formula, space group, system, method, remark, electronic heat capacity coefficient γ [mJ/(mol K²)], expt.
N4 Ta1 V1 Zr2, P3m1, -, PBEsol+DMFT, "doubtful: differences from other cells or methods may come from unequal k-meshes, smearings or other settings", 12.376, -
Ni2 Sn1 Zr2, Cmmm, -, PBEsol+DMFT, -, 7.700, -
Hf3NbCN2, I4mm, "(100) surface, 4.5 Å film", PBEsol+DMFT, -, 9.219, -
Al2 Co1 Fe2 Ga2, Fmmm, ε_biax = -3% in the (001) plane, PBEsol+DMFT, -, 7.161, -
Ag1 Ba4 Cu1 O8, Cmmm, -, PBEsol+DMFT, -, 3.32, -
Co2 Nb1 Pt1, Fm-3m, -, PBEsol+DMFT, -, 40.84, -
C2 Mn3, R-3c, -, PBEsol+DMFT, -, 58.10, -
Al1 Cu3 Ti2, Cmmm, "(010) slab, film thickness 12.7 Å", PBEsol+DMFT, -, 25.446, -
Ni6 Pd1, R-3m, "(11-20) slab, film thickness 3.8 Å", PBEsol+DMFT, -, 286.65, -
L12 SnNi3, Pm-3m, -, PBEsol+DMFT, -, 9.204, "SnNi3 (P63/mmc): Sommerfeld coefficient = 9 mJ/(mol K²) (from the heat capacity, on a polycrystal)"
MgRuPdIn, F-43m, -, PBEsol+DMFT, -, 5.320, -
Ag1 Ti3, Pm-3n, -, PBEsol+DMFT, -, 13.380, -
B20 chromium monogermanide (CrGe), -, -, PBEsol+DMFT, -, 13.390, -
Ag2V3S6Se, P-62m, "(10-10) surface, 4.7 Å film", PBEsol+DMFT, -, 33.58, -
Cr1 In1 Ru2, R-3m, -, PBEsol+DMFT, not the ground state, 32.168, -
S4 Se2 V2 Zr1, P-3m1, ε_biax = -1.5% in the (0001) plane, PBEsol+DMFT, -, 43.569, -
Fe6 Ga2 N1, P4/mmm, ε_biax = +2.4% in the (001) plane, PBEsol+DMFT, -, 167.04, -
Ni5Si, Cmmm, -, PBEsol+DMFT, -, 26.550, -
A15 triniobium aluminide (Nb3Al), Pm-3n, -, PBEsol+DMFT, -, 19.204, Sommerfeld coefficient = 32 mJ/(mol K²)
BaVS3, Cmc21, -, PBEsol+DMFT, -, 26.935, -
In3 Rh2 Sc3, P-62m, -, PBEsol+DMFT, -, 16.352, -
Co1 Zr2, I4/mcm, -, PBEsol+DMFT, -, 9.147, "Sommerfeld coefficient = 27.99 mJ/(mol K²) (at a low temperature, by calorimetry)"
TaNb2WS8, Pmm2, -, PBEsol+DMFT, -, 16.10, -
Al2 B2 Ni1 V2, Cmmm, ε_biax = -3% in the (001) plane, PBEsol+DMFT, -, 11.060, -